Al2Cu2Se3Te [C2], V_Te by r²SCAN with HSE06 band edges -> transition level above valence band (+2/0) 0.65 eV, transition level below conduction band (+2/0) 1.44 eV, transition level above valence band (0/-1) 1.27 eV, transition level below conduction band (0/-1) 0.82 eV, transition level above valence band (-1/-2) 1.88 eV, transition level below conduction band (-1/-2) 0.21 eV
rosenhahnite (Ca3H2O10Si3) by r²SCAN -> mean electron mass 0.49 m_e
cubic InSb(110)/cubic CsPbBr3(110) by r²SCAN+rVV10 with HSE06 band edges -> valence offset (film less substrate) 0.956 eV, conduction offset (film less substrate) 0.0223 eV
Tl2Tb2HfSe6 (thallium terbium hafnium selenide) [C2/m] by r²SCAN+rVV10 shifted to the HSE06 gap (remark: 4f levels left out) -> calculated onset above band gap 0.87 eV, onset of direct absorption at 10 per μm 3.09 eV, direct absorption at 589 nm 0.00 per μm, efficiency of an ideal solar cell 0.5 μm thick by direct absorption 7.1 %
YCu4Si3 [P4/mmm] by r²SCAN -> states at the Fermi level per eV per atom of its element (Y 4d) 0.50, states at the Fermi level per eV per atom of its element (Cu 3d) 0.12, states at the Fermi level per eV per atom of its element (Si 3p) 0.34
intermetallic LaRh4Ga6 [P-6m2] by r²SCAN -> resistivity times mean free path along worst axis 27.1 ×10⁻¹⁶ Ω m²
ordered ZnTe0.5Se0.5 [I-42d] by r²SCAN -> lattice thermal conductivity in its best direction at 300 K by the Boltzmann equation in r2SCAN 11.22 W/(m K)
Zn0.25Cd0.75Te [P63mc], random alloy by HSE06 -> calculated band gap with spin-orbit coupling 1.47 eV, calculated gap bowing 0.30 eV
Sr2AuZn3Ge4 [P-4m2] by r²SCAN -> electrons per atom (filled shells, Ge 4p) 3.6, band centre from the Fermi level (filled shells, Ge 4p) -2.84 eV
BaCuV2O7 (barium copper vanadium oxide) [Pnma] by r²SCAN+U -> volume 14.2 Å³/atom; vs measured: volume 14.17 Å³/atom (diffraction)
KMnCrSe3 (potassium manganese chromium selenide) [P21/m] by r²SCAN shifted to the HSE06 gap -> calculated onset above band gap 0.28 eV, onset of direct absorption at 10 per μm 2.49 eV, direct absorption at 589 nm 0.27 per μm, efficiency of an ideal solar cell 0.5 μm thick by direct absorption 17.8 %
C4NSc8 [R-3m], P_N, sublattice concentration 1/4 by HLE17 (remark: doubtful: the average over energy may be far from the value at the Fermi level itself, and can even change the other way) -> density of states within about 0.4 eV of the Fermi level 0.608 states/eV per atom
Tl2AgF6 (thallium silver fluoride) [P42/mnm] by r²SCAN -> wavelength (dip in reflectance) 400 nm, reflectance (dip in reflectance) 1 %
intermetallic LaHg2 [P6/mmm] by r²SCAN (remark: metallic, and in good metals electrons carry most of the heat) -> bulk over shear modulus 2.30, longitudinal sound speed 2.84 km/s, transverse sound speed 1.49 km/s, mean sound speed 1.67 km/s, Debye temperature 166 K, minimum lattice thermal conductivity 0.36 W/(m K)
stannite Cu2CdGeSe4 [I-42m], -0.8% uniaxial strain along [100] by PBEsol -> volume 22.6 Å³/atom
In2ZrBr6 (indium zirconium bromide) [P4/mnc], conduction electrons by HSE06+SOC -> highest power factor over relaxation time (300 K) 9.9 ×10¹⁰ W/(m K² s), highest power factor over relaxation time (600 K) 21 ×10¹⁰ W/(m K² s), highest power factor over relaxation time (900 K) 25 ×10¹⁰ W/(m K² s)